{"formula": "cubic CdSe", "sg": "No. 225", "case": "-2.4% biaxial strain in the (110) plane", "xc": "PET-MAD-S 1.6 (machine-learned potential)", "lowest zone-center optical phonon frequency (negative if imaginary) [cm^-1]": 96.72}
{"formula": "monoclinic Na₂PrErSe₄", "sg": "No. 10", "xc": "r2SCAN+rVV10", "average electron effective mass [m₀]": 0.52}
{"formula": "tetragonal BAsO₄(100) with an α-MoGe₂(100) overlayer", "xc": "r2SCAN+rVV10 with HSE06 band edges", "remark": "this method failed a lab check: a barrier's change between two metals on one substrate", "Schottky barrier Φ_n [eV]": 1.10, "Schottky barrier Φ_p [eV]": 5.65}
{"formula": "hexagonal RbY₂TlS₄", "sg": "No. 187", "xc": "GAM", "remark": "doubtful: it includes the strain energy of another functional's geometry", "ΔH_f [eV per atom]": -1.41}
{"formula": "orthorhombic SiH₂Se", "sg": "No. 52", "xc": "r2SCAN+rVV10", "electron effective mass along [100] [m₀]": 0.45, "conduction-band effective mass along b [m₀]": 1.1, "c-axis electron effective mass [m₀]": 1.1}
{"formula": "TlSn4", "sg": "R-3m", "xc": "DFT-r2SCAN", "G [GPa]": 14, "modulus of elasticity [GPa]": 37}
{"formula": "rutile TiO₂", "observed": "volume = 10.41 Å³/atom (diffraction)", "xc": "DFT-PBE", "volume [Å^3/atom]": 10.7}
{"formula": "hexagonal Nd₃Co₁₃B₂", "sg": "No. 191", "xc": "DFT-r2SCAN", "hyperbolic bandwidth [eV]": 0.00, "mean imaginary dielectric constant ε₂ due to interband transitions at wavelengths of 800 to 2500 nm": 53}
{"formula": "rhombohedral UPtGe", "sg": "No. 160", "xc": "DFT-HSE06", "calculated E_g [eV]": 0.86}
{"formula": "Pt3As2", "sg": "Ibam", "xc": "DFT-r2SCAN", "calculated electronic band gap E_g with SOC included [eV]": 0.00}
{"formula": "chalcopyrite CdGeP₂", "sg": "No. 122", "xc": "DFT-r2SCAN", "remark": "signs depend on the cell's orientation", "piezoelectric matrix element e14 (stress-charge form) [C/m²]": 0.13, "piezoelectric matrix element e36 (stress-charge form) [C/m²]": -0.06}
{"formula": "monoclinic InSnF₃", "sg": "No. 8", "case": "hole transport", "xc": "r2SCAN+SOC", "maximum S²σ/τ at 300 K [×10¹⁰ W/(m K² s)]": 4.8, "maximum S²σ/τ at 600 K [×10¹⁰ W/(m K² s)]": 13, "maximum S²σ/τ at 900 K [×10¹⁰ W/(m K² s)]": 24}
{"formula": "rhombohedral Y₂LuAlS₆", "sg": "No. 146", "case": "on the lattice of Y2ScAlS6", "xc": "DFT-r2SCAN", "static dielectric constant": 15.2}
{"formula": "monoclinic Rb₂KTl₃F₆", "sg": "No. 12", "xc": "DFT-r2SCAN", "volume [Å^3/atom]": 21.4}
{"formula": "Nb2SnB", "sg": "P63/mmc", "xc": "DFT-r2SCAN", "calculated density [g/cm³]": 7.97, "ΔE vs. competing phases [meV/atom]": 27, "cohesive energy [eV per atom]": 6.03, "density of states at the Fermi level [per eV per atom]": 0.51}
{"formula": "Co2NiCuN", "sg": "P4/mmm", "xc": "DFT-r2SCAN", "hyperbolic bandwidth [eV]": 0.00, "mean imaginary dielectric constant ε₂ due to interband transitions at wavelengths of 800 to 2500 nm": 25}